Computed values

| Formula | Space group | Case | observed | Functional | Remark | V/N [Å³/atom] |
|---|---|---|---|---|---|---|
| K6WAs4 | No. 186 | - | - | r2SCAN+rVV10 | - | 33.1 |
| SrIr2GeAs | No. 107 | - | - | DFT-r2SCAN | - | 20.0 |
| Rb4HfS4 | I-42m | - | - | DFT-HSE06 | - | 46.0 |
| HgScAlSe2Te2 | C2 | - | - | DFT-PBEsol | - | 29.9 |
| cubic CsPbCl3 | Pm-3m | - | volume = 35.22 Å³/atom (diffraction) | DFT-PBEsol | - | 35.5 |
| Y2Ni2Sn3 | No. 63 | - | - | DFT-r2SCAN | - | 21.2 |
| cubic NO2 | Im-3 | - | volume = 12.94 Å³/atom (100 K, diffraction) | r2SCAN+D3(BJ) | doubtful | 12.7 |
| Ta3Cr2Mo4 | No. 164 | - | - | DFT-PBEsol | - | 15.2 |
| CeRu2As2 | I4/mmm | -1% biaxial strain in the (001) plane | - | DFT-PBEsol | - | 17.4 |
| HfPd2Cu | No. 59 | - | - | PET-MAD-S 1.6 (machine-learned potential) | - | 15.2 |
| La2HfRh4Ge3 | P-4m2 | - | - | DFT-r2SCAN | - | 19.2 |
| Ga4Al3As7 | No. 146 | 4 GPa | - | DFT-PBEsol | - | 21.7 |